{"compound": "La3Ir on amorphous HfO2", "method": "r2SCAN meta-GGA", "remark": "a learned potential made the glass", "work function of the separated electrode [eV]": 2.66}
{"compound": "La₅AlSe₄ (lanthanum aluminum selenide)", "space_group": "No. 87", "method": "r2SCAN+rVV10", "bulk modulus [GPa]": 66}
{"compound": "FrKMnBr₄ (francium potassium manganese bromide)", "space_group": "No. 11", "method": "r2SCAN+U+rVV10", "largest on-site spin moment (sphere-integrated) [μB]": 4.37}
{"compound": "NiRhAu₂ intermetallic", "space_group": "No. 99", "method": "r2SCAN meta-GGA", "imaginary part of the interband dielectric function at 3 eV": 10, "imaginary part of the interband dielectric function at 5 eV": 5.0}
{"compound": "TbS₂ (terbium sulfide)", "space_group": "No. 14", "method": "r2SCAN with spin–orbit coupling", "remark": "The undoped crystal's own electrons and holes change the coefficient by 10 μV/K or more up to 10¹⁸ per cm³ at 600 K and up to 10¹⁹ at 900 K, and the second set's often at heavier doping and lower temperature too. Those values hang on the gap, and on giving electrons and holes the same relaxation time. r2SCAN usually makes a gap too narrow. In the DFT code and without spin-orbit coupling, HSE06 gives these bands a gap of 1.06 eV", "thermopower S (undoped, best-conducting direction, 600 K) [μV/K]": 286, "thermopower S (undoped, best-conducting direction, 900 K) [μV/K]": 224, "intrinsic thermopower along the second most conductive direction at 600 K [μV/K]": 41, "intrinsic thermopower along the second most conductive direction at 900 K [μV/K]": 44, "intrinsic thermopower along the third most conductive direction at 600 K [μV/K]": -608, "intrinsic thermopower along the third most conductive direction at 900 K [μV/K]": -447}
{"compound": "cubic Na₃PSe₄", "method": "r2SCAN meta-GGA", "conduction-band Fröhlich electron–phonon coupling constant": 2.49, "polaron binding energy for electrons [meV]": 50, "electron polaron effective mass [m0]": 0.88, "hole–LO-phonon Fröhlich coupling α_h": 3.29, "binding energy of the hole polaron [meV]": 67, "hole polaron effective mass [m0]": 2.3}
{"compound": "F2 I1 Lu1 O3", "space_group": "No. 5", "method": "r2SCAN meta-GGA", "computed minimum direct band gap [eV]": 4.42, "computed E_g^SOC [eV]": 4.23}
{"compound": "KY₂CuBr₈ (potassium yttrium copper bromide)", "space_group": "No. 2", "method": "r2SCAN+rVV10", "m*_e (∥ layers) [m0]": 1.0, "electron DOS mass m_de [m0]": 5.2, "N_c at 300 K [per cm³]": 2.9e+20, "energy separation to the next conduction band [eV]": 0.45, "effective mass of a hole (m*_h) [m0]": 11, "intralayer hole effective mass [m0]": 13}
{"compound": "alpha-P₄S₃", "method": "LAK", "cell length a [Å]": 10.763, "lattice parameter b [Å]": 9.819, "c lattice constant [Å]": 14.052, "observed": "a = 10.456, b = 9.548, c = 13.625 Å (diffraction, on the paper's own axes)"}
{"compound": "Pd₄Zn₃Al₂ intermetallic", "space_group": "No. 12", "method": "r2SCAN meta-GGA", "shear modulus [GPa]": 52.3, "E-modulus [GPa]": 141, "Poisson's ratio ν": 0.35, "ρ [g/cm^3]": 8.84, "bulk modulus (K) [GPa]": 152, "universal elastic anisotropy index": 1.7}
{"compound": "PuNiGa", "space_group": "P-62m", "method": "r2SCAN meta-GGA", "ρλ along the worst axis [×10⁻¹⁶ Ω m²]": 71.2}
{"compound": "B2 Cu1 F8", "space_group": "No. 12", "method": "r2SCAN+U+rVV10", "computed band gap [eV]": 3.08}
{"compound": "PtSnS (platinum tin sulfide)", "space_group": "No. 198", "system": "carriers: both", "method": "full matrix elements in PBEsol, on HSE06's bands", "hole mobility μ_h (full matrix elements) [cm2/V·s]": 310}
{"compound": "Cu7AgP16", "space_group": "P1", "system": "(100) surface", "method": "r2SCAN meta-GGA", "surface energy per unit area [J m⁻²]": 0.48}
{"compound": "C₆H₆IP", "space_group": "No. 11", "method": "HSE06+BSE", "lowest direct exciton binding energy [eV]": 1.315, "lowest dipole-allowed exciton energy [eV]": 2.528}
{"compound": "ordered Ga₀.₅Al₀.₅O", "space_group": "No. 166", "method": "r2SCAN meta-GGA", "remark": "may be too low, without LO-TO splitting", "max. phonon frequency [1/cm]": 822}
{"compound": "Fe₂RhBr₈ (iron rhodium bromide)", "space_group": "No. 8", "method": "r2SCAN+U+rVV10 shifted to the HSE06 gap", "long-wavelength refractive index": 2.32, "ε_inf": 5.39, "real refractive index (589 nm)": 2.73, "Δn (long-wavelength limit)": 0.270, "Δn(589 nm)": 0.473, "direct absorption onset at α = 1 μm⁻¹ [eV]": 1.56}
{"compound": "KNa₃MoO₅ (potassium sodium molybdenum oxide)", "space_group": "No. 12", "method": "HSE06 hybrid DFT", "computed band gap [eV]": 4.51}
{"compound": "BaGa2O(BO3)2", "space_group": "R32", "method": "r2SCAN meta-GGA", "remark": "signs depend on the cell's orientation", "nonlinear optical coefficient d11 [pm/V]": 2.00}
{"compound": "LaPtSb (lanthanum platinum antimonide)", "space_group": "No. 156", "method": "r2SCAN+rVV10", "unscreened plasma frequency [eV]": 2.68, "v_F,rms [×10⁵ m/s]": 4.00, "bulk resistivity × electron mean free path [×10⁻¹⁶ Ω m²]": 33.2, "ħω_p,min [eV]": 2.34, "ω_p,max [eV]": 2.84, "ρλ product along the best axis [×10⁻¹⁶ Ω m²]": 27.2}
{"compound": "AuSn₅ intermetallic", "space_group": "No. 65", "method": "r2SCAN meta-GGA", "ΔH_f [eV per atom]": 0.18}
{"compound": "Pt3B2", "space_group": "R-3c", "system": "(10-10) surface, 5.1 Å film", "method": "r2SCAN meta-GGA", "work function [eV]": 4.92}
{"compound": "M-fergusonite LuNbO₄", "system": "O vacancy (V_O), site 8f at 0.25 0.03 0.79", "method": "DD-RSH-CAM", "remark": "further charges may be stable", "(2+/+) CTL above the VBM [eV]": 3.98, "(2+/+) CTL below the CBM [eV]": 2.32, "(+/0) CTL above the VBM [eV]": 4.62, "(+/0) CTL below the CBM [eV]": 1.68, "(0/-) CTL above the VBM [eV]": 5.42, "(0/-) CTL below the CBM [eV]": 0.88}
{"compound": "Ni2RuPtAl4", "space_group": "R-3m", "method": "r2SCAN meta-GGA", "mean Bader charge on nickel atoms [e]": -1.01, "mean Bader charge on ruthenium atoms [e]": -3.03, "mean Bader charge on platinum atoms [e]": -3.05, "mean Bader charge on aluminum atoms [e]": 2.03}